Simulation summary

## GaScN2 in No. 156, in the InGaN2 lattice
hybrid DFT (HSE06) results
calculated energy gap: 3.21 eV

## CdHgBe2Te4 in P3m1
DFT (PBE) results
directionally averaged hole effective mass (harmonic mean): 0.237 m_0

## MgHF in No. 216
DFT (LDA) results
remark: doubtful
effective mass of electrons: 0.46 m_0

## Ag5Te2Br in No. 130
DFT (r2SCAN) results
formation energy per atom: -0.16 eV per atom

## wurtzite ZnO in P63mc
PET-OMAD-S (machine-learned potential) results
remark: without LO-TO splitting
highest phonon wavenumber at q = 0 (without LO–TO splitting): 524 cm^-1
expt.: highest zone-centre phonon 552 cm⁻¹ (the silent B1 mode, at 10 K, by inelastic neutron scattering, on a single crystal)

## Zn2Be2Ir4Ca in No. 139
DFT (r2SCAN) results
B0: 120 GPa

## PdRb2Sb2 in No. 63
r2SCAN+rVV10 results
mass density: 4.99 g cm⁻³
E_hull (compound itself excluded from the hull): -36 meV/atom
cohesive energy per atom: 2.91 eV per atom

## SnMn2CuSe4 in No. 121
DFT (PBE) results
mass density: 4.95 g cm⁻³
E_hull (compound itself excluded from the hull): 67 meV/atom
cohesive energy per atom: 3.46 eV per atom
N(EF): 0.51 per eV per atom

## ε-zirconium(II) hydride in No. 139, -3.6% [100] uniaxial strain
DFT (PBEsol) results
mean atomic volume: 8.9 Å³/atom
expt.: unstrained ZrH2 (I4/mmm): volume 9.13 Å³/atom (diffraction)

## VNbK2Cl6 in No. 12
r2SCAN+U+rVV10 results
largest atom-resolved magnetic moment: 2.37 μ_B
saturation magnetization: 0.00 T

## caesium tetrachloropalladate(II) in No. 123
r2SCAN+rVV10 with independent particles and HSE06's gap, at long wavelengths results
static birefringence Δn (IPA): 0.149
static refractive index in the independent-particle approximation: 1.68
expt.: Cs2PdCl4 (phase not stated): refractive index 1.556 (least principal value)

## Ir2NbB2 in No. 9
DFT (r2SCAN) results
mean atomic volume: 11.5 Å³/atom

## cadmium dichloride in No. 166, two-dimensional structure, 2L
DFT (LDA) results
surface ionization potential (IP): 8.22 eV

## vasilite (Pd16S7)
DFT (r2SCAN) results
mass density: 8.72 g cm⁻³
E_hull (compound itself excluded from the hull): 152 meV/atom
cohesive energy per atom: 3.92 eV per atom
N(EF): 0.59 per eV per atom

## Sn2SiS4 in No. 4
r2SCAN+rVV10 results
mean atomic volume: 24.4 Å³/atom

## gold, -2% (001) biaxial strain
DFT (PBEsol) results
density of states within about 0.2 eV of the Fermi energy: 0.283 states/eV per atom
mean Fermi speed: 13.44 10⁵ m/s
Drude plasma energy ħω_p averaged over directions: 8.973 eV
Drude ħω_p (ab-plane component): 8.971 eV
ħω_p,c: 8.977 eV
orientation-averaged ρλ product: 8.331 10⁻¹⁶ Ω m²
expt.: unstrained Au (Fm-3m): plasma energy 9 eV, plasma energy 8.6 eV (Drude model), plasma energy 8.89 eV (Drude fit to optical data)

## 10 nm layer of Ga17In19N36:Sr
HSE06 configuration-coordinate curves, with band edges from PBE+U shifted to HSE06 results
Eb (electron capture): 0.0374 eV

## InSnSeCl in Pmn21
rev-vdW-DF2 results
mass density: 5.16 g cm⁻³

## Ga2EuH8 in No. 82
hybrid DFT (HSE06) results
largest atom-resolved magnetic moment: 6.75 μ_B
saturation magnetization: 0.56 T
magnetic energy difference ΔE = E_other − EFM (lowest-energy other order): 0.0 meV per magnetic atom

## LaB2C2 in No. 127, +1.5% [110] uniaxial strain
PET-OMAD-S (machine-learned potential) results
elastic strain energy: 3.713 meV/atom
applied uniaxial stress (σ > 0 for tension): 6.317 GPa

## antifluorite Mg2Sn in Fm-3m, +1% biaxial strain in the (001) plane
PET-OMat-S (machine-learned potential) results
elastic strain energy: 0.848 meV/atom
mean in-plane normal stress in the tension-positive convention: 0.534 GPa

## rutile osmium(IV) oxide
DFT (PBEsol) results
mean atomic volume: 10.5 Å³/atom
expt.: volume 10.75 Å³/atom (diffraction)

## LiAgGe in P63/mmc
MACE-MPA-0 (machine-learned potential) results
remark: without LO-TO splitting
highest phonon wavenumber at q = 0 (without LO–TO splitting): 322 cm^-1

## wurtzite boron monophosphide
PET-OMAD-S (machine-learned potential) results
lowest q = 0 optical phonon frequency ν_opt (minus sign if imaginary): 189.8 cm^-1
mean phonon thermal conductivity κph at a temperature of 300 K: 433.2 W m-1 K-1
κL perpendicular to c at 300 K: 466.6 W m-1 K-1
c-axis component of the lattice thermal conductivity tensor at 300 K: 366.4 W m-1 K-1
isotopically pure lattice thermal conductivity κ_pure at 300 K, averaged over x, y and z: 471.1 W m-1 K-1
expt.: BP (F-43m): thermal conductivity 350 W/(m K) (300 K)